At the r2SCAN level, SnInO$_3$ [#162] shows a bulk modulus K of 91 GPa.
According to r2SCAN+rVV10, MgP$_2$ [#33] has a bulk modulus K of 60 GPa.
At the r2SCAN+rVV10 level, InAg$_4$Y$_3$S$_8$ [#166] shows a bulk modulus K of 75 GPa.
At the r2SCAN level, Zn$_3$MgO$_4$ [#8] shows a bulk modulus K of 143 GPa.
According to r2SCAN, Al$_{16}$Ni$_7$Ti$_6$ [#225] has a bulk modulus K of 144 GPa.
According to r2SCAN+U, FeMn$_2$CaSr$_3$O$_{10}$ [#107] has a bulk modulus K of 155 GPa.
According to SevenNet-l3i5 (machine-learned potential), NiPt$_2$Co [#10] has a bulk modulus K of 246 GPa.
At the MACE-MPA-0 (machine-learned potential) level, Mo$_2$NbO$_8$ [#12] shows a bulk modulus K of 33 GPa.
At the r2SCAN level, NiLaBN [#129] shows a bulk modulus K of 158 GPa.
At the r2SCAN level, InYb$_2$ [#62] shows a bulk modulus K of 36 GPa.
According to r2SCAN+rVV10, CsMgH3 [Pmmn] has a bulk modulus K of 23 GPa.
At the r2SCAN+U level, TiMnRa$_2$O$_5$ [#46] shows a bulk modulus K of 76 GPa.
According to r2SCAN, Zn$_5$La$_4$Ca [#123] has a bulk modulus K of 46 GPa.
According to r2SCAN, Pt$_6$SrAs$_2$ [#205] has a bulk modulus K of 164 GPa.
According to Stillinger-Weber (force field), HgCd$_5$Se$_3$Te$_3$ [#156] has a bulk modulus K of 47 GPa.
At the r2SCAN level, TiCrNiS$_4$ [#74] shows a bulk modulus K of 88 GPa.
At the rVV10 level, Y$_2$S$_2$BrI [#25] shows a bulk modulus K of 25 GPa.
According to r2SCAN, Y$_4$C$_7$ [#14] has a bulk modulus K of 118 GPa.
According to r2SCAN+rVV10, Bi$_2$La$_3$Sb [#71] has a bulk modulus K of 54 GPa.
According to r2SCAN, CuPt$_2$Ca$_4$ [#166] has a bulk modulus K of 54 GPa.
At the PBEsol level, La3Zn4Si2 [P-62m] shows a bulk modulus K of 70 GPa.
At the r2SCAN level, Au$_2$PtPd$_3$ [#65] shows a bulk modulus K of 186 GPa.
According to r2SCAN+rVV10, Ti$_2$K$_2$O$_5$ [#12] has a bulk modulus K of 71 GPa.
According to r2SCAN, Ga$_3$AuMg$_3$Ge$_2$ [#189] has a bulk modulus K of 73 GPa.
At the r2SCAN level, RhSr$_2$O$_3$ [#71] shows a bulk modulus K of 116 GPa.
According to r2SCAN, Au$_4$Ho [#87] has a bulk modulus K of 130 GPa.
According to r2SCAN, AlCuSr [#129] has a bulk modulus K of 20 GPa.
At the SevenNet-0 (machine-learned potential) level, BeCaF$_4$ [#88] shows a bulk modulus K of 78 GPa.
According to r2SCAN+rVV10, La$_6$AsTe$_3$S$_2$ [#12] has a bulk modulus K of 69 GPa.
According to B3LYP, L12 ScAl3 [Pm-3m] has a bulk modulus K of 84 GPa. In the lab, it shows a bulk modulus of 91.5 GPa (L12 ordered cubic, 298 K).
At the r2SCAN level, Y$_{10}$Ge$_3$Sb$_3$ [#189] shows a bulk modulus K of 72 GPa.
At the r2SCAN level, B2 ReTi shows a bulk modulus K of 241 GPa.